DFT results

At the HSE06 level, Ba<sub>3</sub>Ti<sub>3</sub>O<sub>8</sub> (barium titanium oxide) in P-1, triclinic shows a calculated electronic band gap of 0.77 eV.

At the r²SCAN+rVV10 level, intermetallic SmBi<sub>8</sub> in P-3m1, trigonal (remark: 4f levels left out) shows a calculated electronic band gap of 0.00 eV.

At the CAM-B3LYP level, La<sub>2</sub>O<sub>5</sub>Te<sub>2</sub>Zr<sub>2</sub> in I4/mmm, tetragonal shows a calculated electronic band gap of 4.51 eV.

At the r²SCAN0 level, zircon-type yttrium arsenate (r2SCAN-optimized structure) shows a calculated electronic band gap of 7.29 eV.

At the revTPSS level, B<sub>3</sub>Ca<sub>2</sub>N<sub>6</sub>NaSr<sub>2</sub> in Fmmm, orthorhombic shows a calculated electronic band gap of 2.06 eV.

At the WC level, PdIn in Pm-3m (+2.25% uniaxial strain along [111], other dimensions held) shows a calculated electronic band gap of 0.00 eV. When unstrained PdIn (B2, Pm-3m) is measured, the band gap is 0 eV (a metal, no gap).

According to HSE06, NNbO<sub>2</sub>Sr in Ima2, orthorhombic (at a pressure of 10 GPa) has a calculated electronic band gap of 2.35 eV. Experimentally, NNbO2Sr (phase not stated) at ambient pressure has a band gap of 1.8 eV.

According to GW (G0W0 from HSE06), GaAl<sub>3</sub>N<sub>4</sub> (gallium aluminum nitride) in R3m, rhombohedral (at a pressure of 12 GPa) has a calculated electronic band gap of 4.54 eV. In the lab, Al0.75Ga0.25N (alloy, wurtzite, P63mc) shows a band gap of 5.25 eV (film, 300 K, deep-UV photoluminescence).

At the HSE06 level, GaAl<sub>4</sub>N<sub>5</sub> (gallium aluminum nitride) in I-4, tetragonal shows a calculated electronic band gap of 4.59 eV.

At the PBE0 level, Pb<sub>2</sub>MgSnTe<sub>4</sub> (lead magnesium tin telluride) in R-3m, rhombohedral shows a calculated electronic band gap of 1.25 eV.

At the HSE06 level, trirutile magnesium tantalate shows a calculated electronic band gap of 4.44 eV. As measured, it has an optical gap of 4.28 eV (at an unstated temperature, from the absorption edge in transmission, on a single crystal).

According to HSE06, AlAsS4 in I-4 has a calculated electronic band gap of 2.83 eV.

At the r²SCAN+rVV10 level, spinel CdSe<sub>4</sub>Yb<sub>2</sub> shows a calculated electronic band gap of 0.00 eV.

At the HSE06 level, Cs3Pu2Cl7 in I4/mmm shows a calculated electronic band gap of 1.00 eV.

At the HSE06 level, double antiperovskite I<sub>2</sub>Na<sub>6</sub>OS shows a calculated electronic band gap of 3.46 eV.

At the HSE06 level, AlO<sub>6</sub>PbSrTa in F-43m, cubic shows a calculated electronic band gap of 4.66 eV.

According to r²SCAN+rVV10, Y<sub>4</sub>MnSe<sub>7</sub> (yttrium manganese selenide) in Cm, monoclinic has a calculated electronic band gap of 0.96 eV.

According to r²SCAN+U, K<sub>3</sub>Cu<sub>2</sub>CrCl<sub>9</sub> (potassium copper chromium chloride) in C2/m, monoclinic has a calculated electronic band gap of 0.00 eV.

At the HSE06 level, EuFK<sub>2</sub>O<sub>10</sub>Si<sub>4</sub> in P2<sub>1</sub>/m, monoclinic shows a calculated electronic band gap of 4.22 eV.

According to HSE06, TiNb2O7 in Cm has a calculated electronic band gap of 3.69 eV.

At the HSE06 level, a configurationally random alloy of ZnTi<sub>0.5</sub>Ge<sub>0.5</sub>O<sub>3</sub> in R-3, rhombohedral shows a calculated electronic band gap of 4.86 eV.

At the r²SCAN level, Li<sub>4</sub>Ba<sub>2</sub>SrP<sub>4</sub> (lithium barium strontium phosphide) in Immm, orthorhombic shows a calculated electronic band gap of 0.72 eV.

According to GW (G0W0 from HSE06), SrTi<sub>4</sub>O<sub>8</sub> (strontium titanium oxide) in P-1, triclinic has a calculated electronic band gap of 2.20 eV.

At the PBEsol0 level, Pt<sub>2</sub>S<sub>6</sub>SeSn<sub>2</sub>Te in Cm, monoclinic shows a calculated electronic band gap of 1.92 eV.